At the EAM (force field) level, monoclinic Cu8AgNiPt2 in P2/m, monoclinic shows an atomic volume of 12.3 Å3/atom. According to HSE06+SOC, the InP/ZnMgSe (62.5% Zn) heterojunction on a (110) InP substrate has a VBO (InP − Zn0.625Mg0.375Se) of 0.721 eV, a computed E_g(InP) of 1.384 eV and a computed E_g(Zn0.625Mg0.375Se) of 2.422 eV. According to DFT (r2SCAN), monoclinic In6P4SbAs in Cm, monoclinic (biaxially strained by +3% in the (010) plane, cell otherwise fixed) has a total energy per atom referenced to zero strain of 20.86 meV/atom and an average in-plane stress (tensile positive) of 3.783 GPa. According to r2SCAN+U, trigonal MnMgAsO6 in P-31c, trigonal has an electric field gradient (EFG) V_zz at magnesium nuclei of -0.13 ×10²¹ V/m², an EFG asymmetry parameter η at the Mg site of 0.00, a Mg NQCC (absolute value) of 0.615 MHz, a highest Mg NQR frequency of 0.185 MHz, an electric field gradient (EFG) V_zz at manganese nuclei of 1.56 ×10²¹ V/m² and an EFG asymmetry parameter η at the Mn site of 0.00. At the DFT (r2SCAN) level, TaPt3 in Pmmn shows a L* value of 77, a CIE 1976 a* coordinate of 0.00, a CIELAB b* of -2 and a C* value in CIELAB color space of 2. At the r2SCAN+rVV10 level, rhombohedral DyTlSe2 in R-3m, rhombohedral shows a basal-plane hole effective mass of 0.44 m_0 and a c-axis hole effective mass of 0.16 m_0. At the M06-SX level, tetragonal Cd4S2SeTe in I-42m, tetragonal shows a computed direct gap E_g,dir of 1.586 eV and a harmonic mean of the directional hole effective masses of 0.287 m_0. According to r2SCAN shifted to the HSE06 gap, orthorhombic Y2TeO6 in P2_12_12_1, orthorhombic has a long-wavelength refractive index of 1.88, an electronic part of the relative permittivity (ε_el) of 3.55, a real refractive index (589 nm) of 1.91, an optical anisotropy Δn in the long-wavelength limit of 0.016, a birefringence at 589 nm of 0.017 and an Abbe number V_d of 49. According to DFT (r2SCAN), the XPS Ag 3d signal of monoclinic Ag2Pd3As2 in C2/m, monoclinic (reference: silver, in space group 225) has a XPS binding energy referenced to E_F of 368.06 eV, a ΔBE of -0.24 eV, an initial-state shift of -0.42 eV and a relaxation contribution to the binding energy shift of 0.17 eV. According to DFT (r2SCAN), hexagonal GaMn6CaGe5 in P-6m2, hexagonal has a Bader partial charge averaged over Ca sites of 1.34 e, a Bader partial charge averaged over Mn sites of 0.37 e, a Bader partial charge averaged over Ga sites of -0.15 e and a Bader partial charge averaged over Ge sites of -0.68 e. At the DFT (r2SCAN) level, Sr2CaRuO6 in P21/c shows a Sr 4d PDOS at E_F (states/eV/Sr atom) of 0.078, a Ca 3d PDOS at E_F (states/eV/Ca atom) of 0.027, a Ru 4d PDOS at E_F (states/eV/Ru atom) of 1.80 and an O 2p PDOS at E_F (states/eV/O atom) of 0.43. According to DFT (r2SCAN), tetragonal PtWNb6 in I4/mmm, tetragonal has a bandwidth of hyperbolic dispersion of 0.00 eV and a mean interband ε″ (800–2500 nm) of 68. According to DFT (r2SCAN), triclinic tribarium tungstate in P-1, triclinic has a second-order elastic constant C44 of 12.7 GPa, a second-order elastic constant C55 of 39.5 GPa, a second-order elastic constant C66 of 42.4 GPa, a second-order elastic constant C14 of -5.6 GPa, a second-order elastic constant C15 of -10.1 GPa and a second-order elastic constant C16 of 5.0 GPa. According to DFT (r2SCAN), rhombohedral Fe3Nb2Ge in R-3m, rhombohedral has an electric field gradient (EFG) V_zz at niobium nuclei of -3.59 ×10²¹ V/m², an EFG asymmetry parameter η at the Nb site of 0.00, a Nb NQCC (absolute value) of 27.8 MHz, a highest Nb NQR frequency of 4.63 MHz, an electric field gradient (EFG) V_zz at iron nuclei of -4.40 ×10²¹ V/m² and an EFG asymmetry parameter η at the Fe site of 0.73. According to DFT (r2SCAN), monazite-(Nd) (neodymium phosphate) has a compression modulus of 126 GPa. Experimentally, it has a bulk modulus of 127 GPa (polycrystal). At the DFT (r2SCAN) level, SrLaNi2 in Amm2 shows an atomic volume of 25.1 Å3/atom. According to r2SCAN+rVV10, C6H3Li2N3O7 in P21 has an atomic volume of 10.2 Å3/atom. Measurements on it find a volume of 10.73 Å³/atom (293 K, diffraction). At the r2SCAN+D3(BJ) level, monoclinic GaInAl2Se2S2 in Cm, monoclinic (Cm ordered phase, 0% dissimilar pairs) (remark: doubtful: it relaxed to a cell whose proportions differ from the given one's by over 8%) shows an atomic volume of 24.4 Å3/atom. According to DFT (r2SCAN), the tetragonal GaPd2Li (101) surface in P4/mmm, tetragonal has an E_vac − E_F of 4.27 eV. According to hybrid DFT (HSE06), monoclinic Cs4Si4Te3Se7 in Cc, monoclinic has a computed energy gap of 2.97 eV. According to DFT (r2SCAN), orthorhombic BiIn2Au7 in Cmmm, orthorhombic has an Au 5d PDOS at E_F (states/eV/Au atom) of 0.084, an In 5s PDOS at E_F (states/eV/In atom) of 0.11, an In 5p PDOS at E_F (states/eV/In atom) of 0.43, a Bi 6s PDOS at E_F (states/eV/Bi atom) of 0.011 and a Bi 6p PDOS at E_F (states/eV/Bi atom) of 0.64. At the DFT (r2SCAN) level, CsCl-type IrTi (pressure: 12 GPa) shows a reflectivity at 589 nm of 41.03 %, an extinction coefficient k at 589 nm of 1.903 and a real refractive index (193 nm) of 1.067. At the r2SCAN+rVV10 with HSE06 band edges level, Pm-3m YMg(100) on Im-3 IrP3(100) (remark: this method failed a lab check: a barrier's change between two metals on one substrate) shows a barrier height Φ_Bn of 1.17 eV and a barrier height Φ_Bp of -0.47 eV. At the r2SCAN+rVV10 level, triclinic NpAgH2Cl8 in P-1, triclinic shows a c-axis hole effective mass of 0.43 m_0. According to r2SCAN+SOC, electrons in SrAlB3O7 in Cmme has a S (600 K, doping 1e+18 cm⁻³) of -561 μV K⁻¹, a S (600 K, doping 1e+19 cm⁻³) of -365 μV K⁻¹, a S (600 K, doping 1e+20 cm⁻³) of -182 μV K⁻¹ and a S (600 K, doping 1e+21 cm⁻³) of -64 μV K⁻¹. According to DFT (r2SCAN), trigonal RuRhAcO6 in P312, trigonal has a J_s of 0.19 T and a spin polarization at the Fermi level of 100 %. According to DFT (r2SCAN), tetragonal SnPd14Sb in P4/mmm, tetragonal has a compression modulus of 176 GPa. According to r2SCAN+rVV10, tetragonal copper tungsten selenide in I-42m, tetragonal (temperature: 300 K) has a lattice thermal conductivity (κ_l) along [100] of 6.2 W/(m K), a lattice thermal conductivity κ_l in the b direction of 6.2 W/(m K) and a κ_L,c of 1.3 W/(m K). At the hybrid DFT (HSE06) level, tetragonal RbK3O8 in I4/mmm, tetragonal shows a largest magnitude of the magnetisation integrated over one O-centred atomic sphere of 0.32 μB. According to DFT (r2SCAN), orthorhombic Cu3O6P in Cmc2_1, orthorhombic has a second-order elastic constant C11 of 188 GPa, a second-order elastic constant C12 of 23.8 GPa, a second-order elastic constant C13 of 63.2 GPa, a second-order elastic constant C22 of 56.0 GPa, a second-order elastic constant C23 of 10.1 GPa and a second-order elastic constant C33 of 166 GPa. At the DFT (r2SCAN) level, orthorhombic Pt5Mg in Cmmm, orthorhombic shows a plasma frequency ω_p of 4.76 eV, a Fermi velocity v_F (rms) of 4.24 ×10⁵ m/s, a ρ·λ of 10.5 ×10⁻¹⁶ Ω m², a plasma frequency along the direction where it is lowest of 3.80 eV, a maximum plasma energy ħω_p of 5.20 eV and a ρ × λ (best axis) of 8.65 ×10⁻¹⁶ Ω m². According to DFT (r2SCAN), orthorhombic Ga2Au2Sc5 in Cmce, orthorhombic has a Sc 3d orbital occupancy per atom of 1.8, a Sc 3d-band center vs. E_F (occupied states) of -1.70 eV, an Au 5d orbital occupancy per atom of 9.6, an Au 5d-band center vs. E_F (occupied states) of -5.11 eV, a Ga 4s orbital occupancy per atom of 1.2 and a Ga 4s-band center vs. E_F (occupied states) of -6.44 eV.